Simulation summary

According to r²SCAN, Ba4InTaO8 (Cmmm) has a strongest IR peak position of 315 cm-1, an integrated molar absorption coefficient of the strongest IR band of 2784 km/mol, a sum of IR intensities of 12615 km/mol and a max. polar LO freq. of 664 cm-1. At the r²SCAN level, Y4RuIr (C2/c) shows a ρλ product along the least favorable axis of 49.3 ×10⁻¹⁶ Ω m². At the a dielectric-dependent hybrid + spin-orbit coupling level, β-Ga1.75In0.25O3/β-In0.5Al1.5O3, (−201) orientation, at the in-plane lattice constant of β-In0.5Al1.5O3 (remark: this method failed a lab check: barrier for holes) shows a ΔEv (first layer relative to the second layer) of 0.209 eV. At the r²SCAN level, CdGa4Sb4S (Cm) shows a unit-cell parameter a of 7.452 Å, a lattice constant b of 4.321 Å, a unit-cell parameter c of 17.69 Å, a theoretical density of 5.359 g/cc, a mean distance to the closest neighbouring atom of 2.577 Å and a ⟨dNN⟩ for S of 2.318 Å. At the r2SCAN+rVV10 level, tetragonal AgTcO4(001) covered by cubic LaN(100) shows a work per unit area to separate the interface into two free surfaces of 1.42 J m-2, a minimum distance across the interface d_min of 2.45 Å and a potential step due to the interface dipole of -2.58 eV. According to PET-OMat-S (machine-learned potential), Lu3HfZn2Al6 (R3m) has a mean atomic volume of 18.5 Å3/atom. At the GW (G0W0 from r2SCAN) level, CdInPSe (R3m) shows a theoretical smallest direct gap of 1.48 eV, a renormalisation factor Z at the valence-band maximum of 0.76, a renormalisation factor Z at the conduction-band minimum of 0.78, a theoretical band gap with SOC of 1.42 eV and a theoretical lowest direct energy gap with spin–orbit effects of 1.42 eV. At the r²SCAN level, V2AuC (P63/mmc) shows a bulk modulus B0 of 203 GPa. According to r2SCAN + spin-orbit coupling, Mn4Co3Pt (Pmmm) has a m_orb(Pt) for M ∥ b of 0.030 Bohr magnetons. At the r2SCAN + spin-orbit coupling level, n-type conduction in ZnSe (R3m) shows a highest power factor normalised by the relaxation time at 300 K of 1.4 ×10¹⁰ W/(m K² s), a highest power factor normalised by the relaxation time at 600 K of 3.9 ×10¹⁰ W/(m K² s) and a highest power factor normalised by the relaxation time at 900 K of 7.0 ×10¹⁰ W/(m K² s). At the r²SCAN level, ScNi9Al2 (P4/mmm) shows a CIE L* of 84, a colour parameter a* of -2, a CIE b* of 8 and a colour coordinate C* (CIELAB) of 8. According to r2SCAN + spin-orbit coupling, PtSeS (R-3m) has a spin splitting of the valence band of 0.00 meV, a VB spin-splitting coefficient α of 0.00 eV Å, a conduction-band spin splitting Δc of 0.00 meV and a conduction-band spin-splitting coefficient α of 0.00 eV Å. At the r²SCAN level, SrCuPuO5 (C2/c) shows a net magnetic moment μ of 0.12 μB/atom. At the Meep, on r2SCAN level, Ti5H (Cmmm) shows a wire-grid polarisation extinction ratio for 193 nm light of 10.2 dB and a transmittance of the wire-grid polariser at a wavelength of 193 nm of 23 %. At the r2SCAN+rVV10 level, Na3UGe2Te6 (C2/m) shows a per-atom electron population of the occupied Te(5s) states of 1.7, a tellurium 5s band centre (filled states only, valence band top at zero) of -10.52 eV, a per-atom electron population of the occupied Te(5p) states of 4.5 and a tellurium 5p band centre (filled states only, valence band top at zero) of -1.91 eV. According to r²SCAN, Cu2Au6Al (P42/mnm) has a ⟨q_Bader⟩(Cu) of 0.40 e, a ⟨q_Bader⟩(Au) of -0.48 e and a ⟨q_Bader⟩(Al) of 2.08 e. At the r²SCAN level, YScGaN3 (Imm2) shows a heat of formation of -1.35 eV per atom. According to HSE06, Zn2Te3O8 (C2/c) has a theoretical band gap of 4.75 eV. In experiments on it, the band gap is 3.75 eV (single crystal, optical absorption). At the r²SCAN level, La2Cu3GaSn4 (P-4m2) shows a ρλ product along the least favorable axis of 84.2 ×10⁻¹⁶ Ω m². According to r²SCAN, CaTaIr (P4/nmm) has an optical absorption per unit volume of a small spherical particle in water between 400 and 700 nm of 16 μm²/μm³ and an optical absorption per unit volume of a small spherical particle in water between 700 and 1350 nm of 9.6 μm²/μm³. At the r2SCAN with HSE06's shift level, amorphous Si65N35 (2.403 g/cc) (remark: a learned potential made the glass; this method failed a lab check: refractive index) shows a n at 633 nm of 3.072. At the r2SCAN+U level, K2MgNp3O12 (P-1) shows a per-atom electron population of the occupied O(2p) states of 4.5 and an oxygen 2p band centre (filled states only, valence band top at zero) of -2.38 eV. According to MACE-MPA-0+D3(BJ) (machine-learned potential), a neutral Au-on-Cs antisite in CsK3Au2Sb2 (Pm) (supercell size: 32 atoms, reference: pure elements) has a formation energy E_f of 1.30 eV. At the derived from AMSET without the carriers' screening of phonons (r2SCAN's bands fitted to HSE06's, with spin-orbit coupling), and from the phonons' Boltzmann equation (r2SCAN+rVV10) level, chalcopyrite CdSnP2 (I-42d) shows a p-type zT_max at 600 K with κ_lat extrapolated from 300 K of 0.259. At the r²SCAN level, Ta6NbRu5 (Immm) shows an optical absorption per unit volume of a small spherical particle in water between 400 and 700 nm of 8.5 μm²/μm³ and an optical absorption per unit volume of a small spherical particle in water between 700 and 1350 nm of 4.0 μm²/μm³. At the r2SCAN+rVV10 level, BiO(NO3) (Pcca) shows a shear elastic modulus of 32.8 GPa, an elastic modulus of 84.3 GPa, a negative ratio of transverse to axial strain of 0.29, a theoretical density of 6.50 g/cc, a bulk modulus of elasticity of 61.4 GPa and a universal anisotropic index of 0.62. Experiment gives BiO(NO3) (phase not stated) a density of 4.93 g/cm³ (298 K). According to RPBE, orthorhombic Ag2SO4 (Fddd) has a heat of formation of -0.75 eV per atom. As measured, Ag2SO4 (Fddd) has a formation enthalpy of -170.5 kcal/mol, or -1.056 eV/atom (298 K). According to r²SCAN, Ba3ZnIn (P21/c) has a mean atomic volume of 44.5 Å3/atom. According to optB88-vdW, C6H12N2PdS4 (P-1) (-1% biaxial strain in the (100) plane) has a theoretical band gap of 2.11 eV. According to r²SCAN, Ba2CoPtN (P4/mmm) has a dNN(Co–N) of 1.78 Å, a dNN(Ba–N) of 2.84 Å and a dNN(Ba–Pt) of 3.35 Å. At the r2SCAN+rVV10 level, K2TlAgBr5 (Cmc21) shows a silver 4d band centre (filled states only, valence band top at zero) of -2.57 eV, a per-atom electron population of the occupied Br(4p) states of 5.5 and a bromine 4p band centre (filled states only, valence band top at zero) of -2.26 eV. According to r²SCAN, Ni4AuAl5 (P4/mmm) has an optical reflectivity R at 450 nm of 54 %, an optical reflectivity R at 550 nm of 49 %, an optical reflectivity R at 633 nm of 50 % and an optical reflectivity R at 650 nm of 49 %.